Within r²SCAN with HSE06 band edges, a Ge-on-Cd antisite in wurtzite-derived cadmium germanium nitride (remark: further charges may be stable) is found to have a (+2/+1) double donor level above the valence band of 2.19 eV, a (+2/+1) double donor level below the conduction band of 0.07 eV, a (+1/0) donor level above the valence band of 2.25 eV and a (+1/0) donor level below the conduction band of 0.02 eV. BaLaNiNbO₆ [P1] was studied in r²SCAN+U, where its shear modulus μ equals 71.4 GPa, its E-modulus equals 185 GPa, its Poisson ratio (ν) equals 0.30, its density equals 6.67 g cm⁻³, its inverse volume compressibility equals 151 GPa and its elastic anisotropy index Aᵁ equals 0.14. Within r2SCAN, Hf7ZrO16 [P-1] is found to have an rms displacement u_rms of Hf along [100] at T = 298 K of 0.051 Å, an rms displacement of Hf along the b axis at 298 K of 0.051 Å, a u_rms,∥c(Hf, 298 K) of 0.052 Å, an rms displacement u_rms of Zr along [100] at T = 298 K of 0.053 Å, an rms displacement of Zr along the b axis at 298 K of 0.052 Å and a u_rms,∥c(Zr, 298 K) of 0.053 Å. Fe3Ni3C [Pbcm] was studied in PBEsol, where its compression modulus equals 212 GPa. orthoferrite YFeO₃ was studied in r²SCAN+U and HSE06, where its εs equals 24.2. Within r2SCAN, La(CN₂)Br [P2₁/m] (at 600 K) is found to have a phonon thermal conductivity in the a direction inside one 100 nm grain of 2.1 W/(m K), an intragranular κ_lat along the b axis (grain size 100 nm) of 1.7 W/(m K) and a lattice thermal conductivity along the c axis within a single 100 nm grain of 1.3 W/(m K). Within HSE06, AgYAl [P6₃/mmc] (on the lattice of MgYAl) is found to have a calculated bandgap energy of 0.00 eV. Within r²SCAN+U, AgCr₃O₈ [C2/m] (at 600 K) is found to have a phonon thermal conductivity in the a direction inside one 100 nm grain of 1.4 W/(m K), an intragranular κ_lat along the b axis (grain size 100 nm) of 2.0 W/(m K) and a lattice thermal conductivity along the c axis within a single 100 nm grain of 0.85 W/(m K). Within WC, delafossite PdCoO₂ [R3̄m] (+1.5% uniaxial strain along [0001]) is found to have an electronic density of states near the Fermi level (within about 0.2 eV) of 0.197 states/eV per atom and an average band velocity magnitude at EF of 4.462 10⁵ m/s. Within r²SCAN+rVV10, a TiAl(101) coating on Sr₂TiO₄(001) (K2NiF4 type) (remark: this method failed a lab check: a work of adhesion's change between two substrates) is found to have a reversible work per unit area to separate the interface into two free surfaces of 1.49 J m⁻², an effective work of adhesion min(W_sep, 2γ_metal) of 1.49 J m⁻² and an equilibrium contact angle of 106 deg. HfNiPtGa [F4̄3m] was studied in r2SCAN, where its density equals 13.7 g cm⁻³. Within r2SCAN, Cu2ZnGeTe4 [I-4] (-1.5% biaxial strain in the (001) plane) is found to have an E(ε) − E(0) of 2.922 meV per atom and an average in-plane normal stress (+ tensile, − compressive) of -1.167 GPa. Al on Zn's site in Ba3ZnON2 [P4/mmm] was studied in HSE06, where its (+1/0) donor level above the valence band equals 1.04 eV and its (+1/0) donor level below the conduction band equals 0.25 eV. SmCrO4 [I4122] was studied in r²SCAN+U, where its phonon free energy at 50 K equals 68 meV per atom, its phonon free energy at 100 K equals 67 meV per atom, its phonon free energy at 200 K equals 56 meV per atom, its phonon free energy at 298 K equals 39 meV per atom, its phonon free energy at 600 K equals -51 meV per atom and its phonon free energy at 1000 K equals -225 meV per atom. InPSeS₃ [P1] was studied in r²SCAN+rVV10, where its mean on-site interatomic force constant (IFC) for In equals 147 N/m, its mean on-site interatomic force constant (IFC) for P equals 350 N/m, its mean on-site interatomic force constant (IFC) for Se equals 137 N/m and its mean on-site interatomic force constant (IFC) for S equals 154 N/m. Within PBEsol+DMFT, TaRhNiCu [I4̄m2] is found to have a largest paramagnetic-state d-shell local moment at long times of 0.046 μB, a maximum short-time (τ = 0) d-shell moment of 1.208 μB and a mass enhancement m*/m of 1.097. K₂AgMnBr₆ [C2/m] was studied in r²SCAN+U+rVV10, where its magnetic polarization J equals 0.16 T and its Fermi-level spin polarization equals 100 %. Within PBEsol+U, CuFeP₂O₇ [P1] (remark: signs depend on the cell's orientation) is found to have a piezoelectric modulus d14 of 5.2 pC/N, a piezoelectric modulus d16 of -11.4 pC/N, a piezoelectric modulus d21 of 0.4 pC/N, a piezoelectric modulus d22 of -0.4 pC/N, a piezoelectric modulus d23 of -0.2 pC/N and a piezoelectric modulus d25 of -3.3 pC/N. Within r2SCAN, a thin (112̄0)-oriented layer of IrRhZn₄Si₂ (about 8 Å thick, with Co for the outermost Ir) is found to have a calculated bandgap energy of 0.00 eV. BaRuTeO₆ [P312] was studied in r2SCAN, where its constant-volume specific heat capacity at 298 K equals 0.369 J/(g K). Within r2SCAN, MgHf₃Mn₂ [P4/mmm] is found to have an average interband contribution to Im(ε) in the 800–2500 nm range of 36. The (112̄0) surface of CaAu₂Al [R3̄m] (4.5 Å film) was studied in PBEsol, where its E_vac − EF equals 3.10 eV. Within r2SCAN, Ta2InB [P63/mmc] is found to have a Ta 5d PDOS at EF (states/eV/Ta atom) of 0.38, an In 5s PDOS at EF (states/eV/In atom) of 0.006, an In 5p PDOS at EF (states/eV/In atom) of 0.085 and a B 2p PDOS at EF (states/eV/B atom) of 0.023. MgRuO₄ [Pnc2] (at 600 K) was studied in r2SCAN, where its phonon frequency at which cumulative κ_lat reaches 50% of the total equals 93 cm^-1 and its phonon frequency at which cumulative κ_lat reaches 90% of the total equals 244 cm^-1. ScZr6In [P4/mmm] was studied in r2SCAN, where its mean Bader atomic volume of scandium equals 13.4 Å3, its mean Bader atomic volume of zirconium equals 23.5 Å3 and its mean Bader atomic volume of indium equals 29.1 Å3. Within r2SCAN, Y₂Co₂In [Immm] is found to have a compression modulus of 71 GPa. Within r²SCAN+U, FeHf₂F₁₁ [Ibam] is found to have a calculated direct gap Eg^dir of 3.55 eV and a calculated electronic band gap Eg with SOC included of 3.55 eV. A pair made of B on the Si site and H in an interstitial position in α-quartz silica [P3₂21] was studied in HSE06 (remark: B_Si–H_i(-2) is lower with its parts further apart; the host may rearrange around B_Si–H_i(-2); shallow levels aren't counted), where its minimum stable charge equals -2 e. NaYbSe2 [R-3m] was studied in HSE06, where its calculated bandgap energy equals 1.50 eV. Experimentally, NaYbSe2 (R-3m) has a band gap of 1.9 eV (optical absorption). Within r²SCAN+rVV10, Sc₃In₃ZrSe₈ [R3̄m] is found to have a compression modulus of 40 GPa. AgCuMgF₆ [P3̄1c] was studied in r2SCAN, where its energy above hull (E_hull) equals 26 meV per atom, its cohesive energy equals 3.84 eV per atom and its density equals 4.50 g cm⁻³. Within optB88-vdW, SrCu₂O₃ [Pmmn] (-0.5% uniaxial strain along [001]) is found to have a calculated bandgap energy of 0.00 eV.